[HSE06] rhombohedral rubidium fluoride (RbF₃) (space group R-3m): calculated lowest direct bandgap = 4.27 eV
[r2SCAN] trigonal Pt-Ga compound Pt₂Ga₃ (space group P-3m1), +0.75% biaxial strain in the (0001) plane: calculated band-gap energy = 0.00 eV
[r2SCAN] hexagonal thorium iron cobalt boride (ThFeCo₃B) (space group P6/mmm): net spin moment = 0.69 μB per atom
[r2SCAN] triclinic lanthanum osmium hydride (LaOsH₆) (space group P-1): net spin moment = 0.00 μB per atom
[PBEsol] B1 sodium bromide: Voigt–Reuss–Hill shear modulus = 12.13 GPa, Hill Young's modulus E_H = 30.63 GPa, C11 = 45.59 GPa, C12 = 9.47 GPa, C44 = 9.24 GPa; vs measured: shear modulus 11.6 GPa, Young's modulus 28 GPa (cubic, 293 K, polycrystal average from single-crystal data), C11 40.1 GPa (295 K), C12 10.01 GPa (300 K), C44 9.9 GPa (NaCl type, single crystal, 298 K)
[r²SCAN+rVV10] monoclinic vanadium antimonate (space group P2₁/m) (remark: without LO-TO splitting): ω_max(Γ) = 908 cm⁻¹
[r2SCAN] hexagonal calcium copper germanide (CaCuGe) (space group P6₃/mmc): E_f = -0.49 eV/atom
[r2SCAN] cubic Li-Sr-Tl compound Li₂SrTl (space group Fm-3m): net spin moment = 0.00 μB per atom
[r2SCAN] rhombohedral BiNi₃SbSe₂ (space group R-3m): E_f = -0.16 eV/atom
[r2SCAN] galena (PbS) (space group Fm-3m), at 3 GPa: calculated E_g^dir = 0.521 eV; vs measured: PbS (rocksalt, Fm-3m) at ambient pressure: smallest direct gap 0.41 eV (300 K)
[r2SCAN] orthorhombic strontium magnesium fluoride (space group Cmc2₁): calculated band-gap energy = 7.77 eV
[r²SCAN+rVV10] AuCl (space group Ibam): volumetric mass density = 7.92 g/cm^3, E_hull (compound itself excluded from the hull) = 38 meV per atom, cohesive energy of the solid = 2.84 eV/atom; vs measured: AuCl (I41/amd): density 7.57 g/cm³, cohesive energy 526 kJ/mol, or 2.73 eV per atom (heats of formation)